DFT results

When GaAl3Co2Ir4Hf2Ti4 (Fmm2, orthorhombic) is calculated with HSE06, the calculated band gap Eg is 0.00 eV.
When Nb4C2BiS (P-6m2, hexagonal) is calculated with r²SCAN, the elastic stiffness constant C11 is 258 GPa, the elastic stiffness constant C12 is 123 GPa, the elastic stiffness constant C13 is 115 GPa, the elastic stiffness constant C33 is 263 GPa and the elastic stiffness constant C44 is 58.0 GPa.
When VBa2O4 (P21/c, monoclinic) is calculated with r2SCAN+U, the energy above the convex hull is 0.0 meV per atom and the mass per unit volume is 5.33 g cm⁻³.
When Cr4V3 (R-3, rhombohedral) (uniaxially strained by +0.5% along [0001]) is calculated with r²SCAN, the avg. transverse strain εT is -0.209 %.
When a two-dimensional crystal of Zr2Hf3S6Te4 (Cm, monoclinic) (layer count 1) is calculated with rVV10, the cleaving energy is 0.35 J m⁻².
When antiperovskite La3AlN (Pm-3m) is calculated with r²SCAN, the λe-ph is 0.36, the relative contribution of the three lowest phonon branches to λ is 20 %, the superconducting critical temperature Tc is 0.11 K, the superconducting critical temperature Tc (anisotropic calculation) is 0.14 K, the Tc^McMillan is 0.13 K and the Allen–Dynes Tc is 0.13 K.
We ran HSE06 on the Mn2V6Ti (100) surface (C2/m, monoclinic) (17.6 Å thick layer) and found that its workfunction is 3.92 eV.
When AgPd3Zr6Hf2 (P4/mmm, tetragonal) is calculated with r²SCAN, the bulk modulus B is 126 GPa.
When PbFCl-type strontium chlorofluoride is calculated with r²SCAN, the elastic stiffness constant C11 is 94.6 GPa, the elastic stiffness constant C12 is 28.7 GPa, the elastic stiffness constant C13 is 41.9 GPa, the elastic stiffness constant C33 is 75.3 GPa, the elastic stiffness constant C44 is 29.7 GPa and the elastic stiffness constant C66 is 31.5 GPa. In the lab, it shows a C11 of 93.8 GPa (ultrasonic and Brillouin scattering), a C12 of 29.6 GPa (ultrasonic and Brillouin scattering), a C33 of 76.8 GPa (ultrasonic and Brillouin scattering), a C44 of 28.7 GPa (ultrasonic and Brillouin scattering) and a C66 of 31.5 GPa (ultrasonic and Brillouin scattering).
When Cu2AgSr (R-3m, rhombohedral) is calculated with PBEsol, the calculated band gap Eg is 0.00 eV.
We ran r²SCAN on orthorhombic MnCu2GeS4 and found that its n-type DOS effective mass is 0.66 m₀, its effective DOS Nc (T = 300 K) is 1.3e+19 cm^-3, its CB1–CB2 separation within the CBM spin channel is 0.24 eV, its valence-band hole effective mass is 1.6 m₀, its density-of-states mass md* for holes is 1.8 m₀ and its valence-band effective DOS at 300 K is 5.8e+19 cm^-3.
We ran r²SCAN on Cs2SiH6 (Fm-3m, cubic) and found that its G-modulus is 9 GPa and its E is 22 GPa.
We ran r2SCAN+rVV10 on single-layer antimony telluride/niobium disulfide and found that its unrelaxed work of separation W_sep is 0.348 J m⁻², its interlayer spacing at the contact is 3.207 Å, its contact work function is 6.287 eV and its sheet-induced vacuum level shift is -1.263 eV.
We ran DD-RSH-CAM on B on C's site in Si2(CN2)N2 (Aea2) (remark: further charges may be stable) and found that its zero-phonon line (ZPL) for electron capture at q = 0 is 4.83 eV, its reorganisation energy λ for electron capture by a centre of charge 0 is 0.78 eV, its mean phonon energy of the q → q − 1 electron-capture transition with q = 0 is 108 meV, its Huang–Rhys factor (lower bound) for electron capture in the 0 charge state is 7.2, its classical nonradiative multiphonon (NMP) barrier for electron capture in charge state 0 is 5.30 eV and its peak emission energy Eem for electron capture at charge 0 (if radiative) is 4.05 eV.
We ran PBEsol on Ti3C2 (R-3c, rhombohedral) and found that its enthalpy of formation is -0.75 eV/atom.
When amorphous CuCaB (atomic ratio Cu:Ca:B = 56:32:12) is calculated with r²SCAN (remark: a learned potential made the glass; not converged), the S(300 K) is -0.4 uV/K.
When Sr3Bi2Te6 (R-3m) is calculated with HSE06+D3, the calculated minimum direct energy gap is 1.053 eV.
When Ag3Sm2RbSe5 (Cmcm, orthorhombic) is calculated with r2SCAN+rVV10, the enthalpy of formation is -1.31 eV/atom.
When tungsten diselenide (0001) covered by barium zincate (10-10) is calculated with r2SCAN+rVV10, the separation work is 0.410 J m⁻², the minimum distance across the interface d_min is 2.71 Å and the potential step due to the interface dipole is 0.352 eV.
When C12H12N2Te2 (P-1, triclinic) (external pressure of 4 GPa) is calculated with r2SCAN0, the calculated minimum direct energy gap is 2.695 eV.
When dipotassium oxide (Pnma, orthorhombic) is calculated with HSE06, the calculated minimum direct energy gap is 3.691 eV.
When MnZn3O4 (Pmn21, orthorhombic) is calculated with r2SCAN+U and HSE06, the εs is 8.6.
We ran r²SCAN on a neutral zinc vacancy defect in cubic spinel zinc indate (Zn-rich regime) and found that its formation energy is 7.40 eV.
When the ZnPt3Sc4 (0001) surface (R-3m, rhombohedral) (half a layer of Zn termination above Sc) is calculated with r²SCAN, the workfunction is 3.29 eV.
When L21 SnNi2Ti is calculated with PBEsol, the calculated band gap Eg is 0.00 eV. When SnNi2Ti (Fm-3m) is measured, the band gap is 0 eV (Heusler, a metal, no gap).
We ran r²SCAN on a self-localized hole in Cu2SiS3 (Cmc21, orthorhombic) (remark: no self-trapped carrier was found) and found that its energy gain upon self-trapping is 0.00 eV.
We ran r2SCAN+rVV10 and r2SCAN on Sn3SrSe4 (Pm, monoclinic) and found that its electron Fröhlich parameter αe is 0.569, its e⁻ polaron binding energy is 11 meV, its effective mass of the electron polaron is 0.22 m₀, its hole Fröhlich parameter αh is 0.696, its binding energy E_pol of a hole polaron is 13 meV and its m* (hole polaron) is 0.26 m₀.
When PtSrGeO5 (C2/c, monoclinic) is calculated with r²SCAN, the Ge quadrupolar coupling magnitude is 11.5 MHz and the Ge NQR frequency ν_NQR (highest line) is 1.91 MHz.
When Cd4HgSe5 (R3m, rhombohedral) is calculated with r2SCAN + SOC (remark: The undoped crystal's own electrons and holes change the coefficient by 10 μV/K or more up to 10¹⁸ per cm³ at 600 K and up to 10¹⁹ at 900 K, and the second set's often at heavier doping and lower temperature too. Those values, of which some even have their sign reversed, hang on the gap, and on giving electrons and holes the same relaxation time. r2SCAN usually makes a gap too narrow. HSE06 gives these bands a gap of 0.86 eV), the ni at 300 K is 7.4e+14 cm^-3, the ni at 600 K is 1.5e+17 cm^-3 and the ni at 900 K is 1.2e+18 cm^-3.
We ran r²SCAN on ZrBa6O8 (Fm-3m, cubic) and found that its phonon cutoff frequency is 544 cm-1, its first moment of the normalized phonon density of states is 211 cm-1, its TD derived from the average phonon frequency is 404 K, its largest gap in the phonon spectrum is 70 cm-1, its zero-point energy is 39.2 meV per atom and its constant-volume specific heat (Cv, 298 K) is 0.322 J/(g K).
When Cu3K3As2 (R-3m, rhombohedral) (300 K) is calculated with r²SCAN, the κ_lat (a axis) is 0.68 W/(m·K), the LTC along the b-axis is 0.68 W/(m·K) and the LTC along the c-axis is 0.62 W/(m·K).
When IrZr2CaO8 (Cmmm, orthorhombic) is calculated with r²SCAN, the energy above the convex hull is 94 meV per atom, the E_coh per atom is 6.21 eV/atom, the mass per unit volume is 5.89 g cm⁻³ and the DFT+SOC formation energy is -2.610 eV/atom.